When monoclinic CaMg3Pt (P21/m) is calculated with r2SCAN, the nearest-neighbour Mg–Pt distance is 2.66 angstrom and the nearest-neighbour Ca–Pt distance is 2.94 angstrom.

We ran PET-MAD-S 1.6 (machine-learned potential) on tetragonal sodium hexafluorotantalate (NaTaF6) (P42/mcm) and found that its bulk modulus is 32 GPa. Experiment gives NaTaF6 (Fm-3m) a bulk modulus of 14.47 GPa (high-pressure powder diffraction).

When hexagonal Ta4InSnC2 (P-6m2) is calculated with r2SCAN, the 5d-projected electron count per Ta site in the occupied bands is 4.0, the tantalum 5d band centre (filled states only, Fermi level at zero) is -3.57 eV, the 5s-projected electron count per In site in the occupied bands is 1.1, the indium 5s band centre (filled states only, Fermi level at zero) is -6.30 eV, the 5p-projected electron count per In site in the occupied bands is 2.2 and the indium 5p band centre (filled states only, Fermi level at zero) is -3.66 eV.

When trigonal Ba3NpPu2O9 (P-3m1) is calculated with r2SCAN+U, the formation energy relative to the convex hull is 44 meV per atom and the D_calc is 8.18 g/cc.

When monoclinic Sr2NbMoO6 (C2/m) is calculated with r2SCAN+U shifted to the HSE06 gap, the refractive index in the long-wavelength limit is 2.40, the high-frequency dielectric constant is 5.75, the real refractive index (589 nm) is 2.82, the birefringence Δn at long wavelengths is 0.058, the birefringence value (Δn) at λ = 589 nm is 0.147 and the direct absorption onset at α = 1 μm⁻¹ is 2.41 eV.

We ran r2SCAN+U on trigonal Ba3CoSb2O9 (P-3m1) and found that its band-gap shift per unit pressure is 17.8 meV/GPa, its theoretical ∂E_g/∂(ln V) is -2.48 eV, its theoretical rate of change of the minimum vertical gap with the natural logarithm of volume is -2.47 eV, its volume dependence of the magnetic moment, ∂ln m/∂ln V is 0.02 and its bulk modulus (K) is 140 GPa.

When W(110)/MgTiO3(10−14) is calculated with r2SCAN+rVV10 (remark: this method failed a lab check: a work of adhesion's change between two substrates), the ideal work of separation is 1.54 J/m2, the adhesion energy W_ad (capped at twice the metal's surface energy) is 1.54 J/m2 and the wetting angle is 127 degrees.

When monoclinic WCo2 (C2/m) (at 3 GPa) is calculated with PET-OMat-S (machine-learned potential), the mean atomic volume is 12 Å³/atom.

We ran r2SCAN on monoclinic Lu15ScO24 (C2) and found that its C11 is 269 GPa, its C12 is 121 GPa, its C13 is 103 GPa, its C22 is 249 GPa, its C23 is 122 GPa and its C33 is 270 GPa.

We ran r2SCAN+rVV10 on C6H5FeO5S (C2/c) and found that its nearest-neighbour H–C distance is 1.08 angstrom, its nearest-neighbour C–O distance is 1.15 angstrom, its nearest-neighbour Fe–C distance is 1.76 angstrom and its nearest-neighbour C–S distance is 1.83 angstrom.

We ran HSE06 with spin–orbit coupling on electrons in rhombohedral caesium bromate (CsBrO3) (R3m) and found that its maximum PF/τ at 300 K is 6.2 ×10¹⁰ W/(m K² s), its maximum PF/τ at 600 K is 22 ×10¹⁰ W/(m K² s) and its maximum PF/τ at 900 K is 43 ×10¹⁰ W/(m K² s).

When orthorhombic SrSmCuSe2S (Cmcm) is calculated with r2SCAN, the electron effective mass along the a axis is 0.35 mₑ, the electron effective mass m_e* along the b direction is 0.78 mₑ and the electron effective mass along c is 0.93 mₑ.